Simulation summary

In the lab, Ni2SiO4 (Pnma) shows a longitudinal speed of sound of 7.445 km/s (olivine, single crystal, 298 K, Hill average of single-crystal constants, Brillouin scattering), a transverse speed of sound of 4.049 km/s (olivine, 298 K, Hill average from measured single-crystal elastic constants, Brillouin scattering), a mean speed of sound of 4.464 km/s (measured elastic constants) and a Debye temperature of 615 K (single crystal, from elastic constants, mean sound speed from measured single-crystal elastic constants).
Task: estimate the r²SCAN+U result for orthorhombic Ni2SiO4 in Pnma, No. 62.
Answer: bulk over shear modulus 2.01, longitudinal sound speed 7.42 km/s, transverse sound speed 4.06 km/s, mean sound speed 4.53 km/s, Debye temperature 622 K and minimum lattice thermal conductivity 1.8 W/(m K)

Task: estimate the r²SCAN+rVV10 result for triclinic C8H9NO5S in P-1, No. 2.
Answer: bulk over shear modulus 2.40, longitudinal sound speed 3.73 km/s, transverse sound speed 1.93 km/s, mean sound speed 2.16 km/s, Debye temperature 305 K and minimum lattice thermal conductivity 0.95 W/(m K)

Task: estimate the r2SCAN meta-GGA result for tetragonal Sc2Rh5GaB2 in P4/mbm, No. 127 (remark: metallic, and in good metals electrons carry most of the heat).
Answer: bulk over shear modulus 2.07, longitudinal sound speed 6.29 km/s, transverse sound speed 3.41 km/s, mean sound speed 3.80 km/s, Debye temperature 480 K and minimum lattice thermal conductivity 1.3 W/(m K)

Task: estimate the r²SCAN+U result for triclinic Sr2Cr3O8 in P-1, No. 2.
Answer: bulk over shear modulus 2.68, longitudinal sound speed 6.49 km/s, transverse sound speed 3.24 km/s, mean sound speed 3.63 km/s, Debye temperature 464 K and minimum lattice thermal conductivity 1.3 W/(m K)

Q: What does r2SCAN meta-GGA give for monoclinic La2IrGa3 in Cm, No. 8 (remark: metallic, and in good metals electrons carry most of the heat)?
A: The bulk over shear modulus is 2.82, the longitudinal sound speed is 3.65 km/s, the transverse sound speed is 1.79 km/s, the mean sound speed is 2.01 km/s, the Debye temperature is 212 K and the minimum lattice thermal conductivity is 0.51 W/(m K).

When Pt3In2 (P63/mmc) is measured, the Debye temperature is 254 K (hexagonal Pt3Tl2 type, ceramic, calorimetric, low-temperature heat capacity).
Task: estimate the r2SCAN meta-GGA result for Pt3In2 in P63/mmc (remark: metallic, and in good metals electrons carry most of the heat).
Answer: bulk over shear modulus 2.27, longitudinal sound speed 4.00 km/s, transverse sound speed 2.11 km/s, mean sound speed 2.36 km/s, Debye temperature 264 K and minimum lattice thermal conductivity 0.65 W/(m K)

Q: What does r²SCAN+rVV10 give for triclinic C9H10NO12Pr in P-1, No. 2?
A: The bulk over shear modulus is 2.09, the longitudinal sound speed is 4.67 km/s, the transverse sound speed is 2.52 km/s, the mean sound speed is 2.82 km/s, the Debye temperature is 398 K and the minimum lattice thermal conductivity is 1.2 W/(m K).

Task: estimate the r2SCAN meta-GGA result for NbVIr6 in P-6m2 (remark: metallic, and in good metals electrons carry most of the heat).
Answer: bulk over shear modulus 1.72, longitudinal sound speed 5.68 km/s, transverse sound speed 3.25 km/s, mean sound speed 3.61 km/s, Debye temperature 443 K and minimum lattice thermal conductivity 1.1 W/(m K)